DFT results

Task: estimate the RPBE result for cubic In3 La1 [Pm-3m, no. 221].
Answer: formation enthalpy -0.47 eV atom⁻¹
In the lab, it shows a formation enthalpy of -49.94 kcal/mol (AuCu3 type, 298 K, DTA).

Task: estimate the MACE-MPA-0 (machine-learned potential) result for tetragonal Ni5 Pt3 [I-4m2, no. 119].
Answer: formation enthalpy -0.07 eV atom⁻¹

Task: estimate the r²SCAN result for tetragonal Bi1 In1 Nb2 Rh2 [I-42d, no. 122].
Answer: formation enthalpy -0.36 eV atom⁻¹

Task: estimate the r2SCAN+U result for monoclinic Fe1 Mg3 O8 Si2 [P21/c, no. 14].
Answer: formation enthalpy -2.92 eV atom⁻¹

Task: estimate the r²SCAN result for ScAu8 [I4/mmm].
Answer: formation enthalpy -0.27 eV atom⁻¹

Q: What does r2SCAN+rVV10 give for triclinic C22H42N4NiO6 [P-1, no. 2]?
A: The formation enthalpy is -0.34 eV atom⁻¹.

Task: estimate the rSCAN result for orthorhombic Pt2 Ta1 [Immm, no. 71] (remark: doubtful: it includes the strain energy of another functional's geometry).
Answer: formation enthalpy -0.79 eV atom⁻¹

Q: What does HSE give for orthorhombic Cu3 O4 Zn1 [Pmm2, no. 25] (remark: doubtful: it includes the strain energy of another functional's geometry)?
A: The formation enthalpy is -0.80 eV atom⁻¹.

Task: estimate the HSE result for orthorhombic Ge7 O16 Ti1 [Cmmm, no. 65].
Answer: formation enthalpy -1.88 eV atom⁻¹

Q: What does r²SCAN give for Sr5Au2Ga [I4/mcm]?
A: The formation enthalpy is -0.56 eV atom⁻¹.

Q: What does r²SCAN give for tetragonal La2 Pd4 Sb3 Zn1 [P-4m2, no. 115]?
A: The formation enthalpy is -0.95 eV atom⁻¹.

Task: estimate the HSE result for monoclinic ordered PbS0.75Se0.25 [C2/m, no. 12].
Answer: formation enthalpy -0.58 eV atom⁻¹

Task: estimate the r²SCAN result for monoclinic In2 La2 Sc1 [C2/m, no. 12].
Answer: formation enthalpy -0.52 eV atom⁻¹

Q: What does DFT-LDA give for MgAg2F8 [I422] (remark: doubtful: it includes the strain energy of another functional's geometry)?
A: The formation enthalpy is -1.82 eV atom⁻¹.

Task: estimate the r²SCAN result for hexagonal B2 Ba1 C4 [P-6, no. 174].
Answer: formation enthalpy -0.25 eV atom⁻¹

Q: What does rVV10 give for trigonal Al3 Pt2 [P-3m1, no. 164]?
A: The formation enthalpy is -0.93 eV atom⁻¹.
In experiments on it, the formation enthalpy is -475 kJ/mol (quoted from the de Boer and Pretorius compilations).

Task: estimate the r2SCAN+rVV10 result for Sr3Cr2O6 [I4/mmm].
Answer: formation enthalpy -2.82 eV atom⁻¹

Task: estimate the r2SCAN+U result for NiMn(SeO4)2 [P-3m1].
Answer: formation enthalpy -1.04 eV atom⁻¹

Q: What does r²SCAN give for MgAl2Ge2 [P-3m1]?
A: The formation enthalpy is -0.13 eV atom⁻¹.

Task: estimate the r2SCAN+rVV10 result for monoclinic Ca1 Se2 Te2 Y2 [P2/m, no. 10].
Answer: formation enthalpy -1.97 eV atom⁻¹

Task: estimate the GGA-PBEsol result for orthorhombic C1 Ge2 Sn5 [Amm2, no. 38].
Answer: formation enthalpy 0.40 eV atom⁻¹

Task: estimate the r²SCAN result for ScMgCu2 [P63/mmc].
Answer: formation enthalpy -0.18 eV atom⁻¹

Task: estimate the r²SCAN result for tetragonal Hf1 Nb1 Ti1 Zn1 [P4mm, no. 99].
Answer: formation enthalpy -0.08 eV atom⁻¹

Q: What does HSE give for rhombohedral Au1 C1 Ta1 Ti1 [R3m, no. 160] (remark: doubtful: it includes the strain energy of another functional's geometry)?
A: The formation enthalpy is -0.65 eV atom⁻¹.